First-principles data

| compound | space group | system | method | remark | result | expt. |
|---|---|---|---|---|---|---|
| CsOsNbO6 | Imma, #74 | - | DFT-r2SCAN | - | mean-field ordering temperature 221 K; TCW 221 K; width of the magnon spectrum 128 meV | - |
| LaOS | Cmce | F on O's site, in the growth that favours it most | r2SCAN with HSE06 band edges | further charges may be stable | energy of formation for net charge +1 with the electron chemical potential at the VBM -0.06 eV | - |
| Ba3Mg2Zn4 | C2/m | - | DFT-r2SCAN | - | unscreened Drude plasma energy 2.91 eV; lowest of the three principal unscreened plasma energies 2.08 eV; lowest plasmon energy ħω_pl 9.24 eV; Q_LSP (−ε′/ε″) at 633 nm 0.92; total solar absorptance of an opaque surface 33 %; VLT (10 nm film) 42 % | - |
| Au4Ga(0 1 0) surface | Cmmm, #65 | terminated by 2 Au over Ga | DFT-r2SCAN | - | γ_surf 0.64 J/m² | - |
| VNi2 | Cmcm, #63 | - | MACE-MPA-0 (machine-learned potential) | - | frequency of the lowest Γ-point optical mode (negative values denote imaginary frequencies) 131.0 cm^-1 | - |
| CoPd5Cu2 | I4/mmm, #139 | - | DFT-r2SCAN | - | PDOS(EF) of cobalt 3d orbitals per eV per atom of Co 0.46; PDOS(EF) of palladium 4d orbitals per eV per atom of Pd 0.59; PDOS(EF) of copper 3d orbitals per eV per atom of Cu 0.13 | - |
| 4H-BaMnO3 | P63/mmc | - | DFT-HSE06 | - | max. abs. magnetic moment per Mn atom (within atomic spheres) 2.60 μB | BaMnO3 (P63cm): ordered moment 1.31 μB (for Mn, at 1.7 K, by neutron diffraction, on a powder) |
| TiRu3Ga2 | P4/mmm | - | DFT-r2SCAN | - | electric field gradient Vzz at Ti 0.69 ×10²¹ V/m²; EFG asymmetry parameter η at the Ti site 0.00; modulus of the titanium nuclear quadrupole coupling e²Qq/h 4.14 MHz; highest nuclear quadrupole resonance frequency of titanium 0.886 MHz; electric field gradient Vzz at Ga -1.29 ×10²¹ V/m²; EFG asymmetry parameter η at the Ga site 0.00 | - |
| 4H-SiC | P63mc | Mo on Si's site, site 2a at 0 0 0 | r2SCAN with HSE06 band edges | - | ZPL of the conduction-band-to-defect transition (initial charge state +1) 1.77 eV; reorganization energy for electron capture by the q = +1 defect 0.30 eV; average phonon energy for electron capture in charge state +1 93 meV; Huang–Rhys factor S (lower bound, electron capture, q = +1) 3.2; classical barrier for nonradiative electron capture in the +1 charge state 1.80 eV; emission peak energy for radiative electron capture in charge state +1 1.47 eV | - |
| HfVSi | P4/nmm | - | DFT-r2SCAN | - | free-carrier plasma frequency 3.9 eV; vF,rms 0.49 ×10⁶ m/s; logarithmic average phonon frequency ω_log 24 meV; Allen–Dynes root-mean-square phonon frequency ω2 30 meV; EPC constant λ × second moment of the phonon energy ⟨ω²⟩ 180 meV²; λ-weighted median phonon energy 28 meV | - |
| TlBiCl4 | C2/c, #15 | - | r2SCAN shifted to the HSE06 gap + SOC | - | n∞ 2.06; ε∞ 4.26; index of refraction at 589 nm 2.17; long-wavelength Δn 0.124; birefringence value (Δn) at λ = 589 nm 0.145; Abbe value 12 | - |
| YGa2AlN4 | Pmm2, #25 | cell parameters taken from ScGa2AlN4 | DFT-PBEsol | - | static k value 11.0 | - |
| Mg3Pd5 | Cmmm, #65 | - | DFT-r2SCAN | - | ε2^inter(0.5 eV) 50; ε2^inter(0.75 eV) 20; ε2^inter(1 eV) 18; ε2^inter(1.25 eV) 21; ε2^inter(1.5 eV) 24; ε2^inter(2 eV) 19 | - |
| Au6InSb | I4/mmm, #139 | - | DFT-r2SCAN | - | mean atomic volume 19.3 A^3/atom | - |
| InAl3P3Bi | P3m1, #156 | - | DFT-HSE06 | - | theoretical bandgap 0.33 eV | - |
| famatinite-type In3GaAs4 | - | - | SOGGA11 | - | formation energy per atom -0.18 eV per atom | - |
| triclinic Sr2V2O7(0 1 0) surface | - | terminated by O over 2 O | DFT-r2SCAN | - | γ_surf 0.45 J/m² | - |
| Ti4B3C | Cm | - | DFT-PBEsol | - | compression modulus 233 GPa | - |
| Na2MnCr2Se6 | C2/m, #12 | at 300 kelvin | DFT-r2SCAN | - | 50% thermal conductivity accumulation frequency 65 cm^-1; 90% thermal conductivity accumulation frequency 143 cm^-1 | - |
| Au4I3Cl | Cmm2, #35 | - | r2SCAN+rVV10 shifted to the HSE06 gap | - | theoretical absorption threshold measured from the band-gap energy 0.75 eV; photon energy at which the direct absorption coefficient reaches 10 μm⁻¹ 3.23 eV; coefficient of direct absorption for 589 nm light 0.00 per μm; ideal solar cell efficiency for a 0.5 μm thick absorber with direct absorption only 6.2 % | - |
| baddeleyite-type HfO2 | - | C_O–Ta_Hf center | PBE0 | C_O–Ta_Hf(+7) may not be converged; the host may rearrange around C_O–Ta_Hf(+5); C_O–Ta_Hf(+5) may not be converged | (7+/5+) transition level above the valence band 1.87 eV | - |
| Sc8Co2In | Imm2, #44 | - | DFT-r2SCAN | - | 3d-projected electron count per Sc site in the occupied bands 1.9; centroid of the occupied Sc 3d PDOS (EF = 0) -1.40 eV; 3d-projected electron count per Co site in the occupied bands 7.8; centroid of the occupied Co 3d PDOS (EF = 0) -2.01 eV; 5s-projected electron count per In site in the occupied bands 1.3; centroid of the occupied In 5s PDOS (EF = 0) -6.34 eV | - |
| VMoSe4 | P-6m2 | - | rVV10 | - | frequency of the lowest Γ-point optical mode (negative values denote imaginary frequencies) 24.97 cm^-1 | - |
| Al4ZrTi2O12 | R-3 | +3% uniaxial strain along [11-20] | rigid-ion Morse (force field) | - | mean atomic volume 9.8 A^3/atom | - |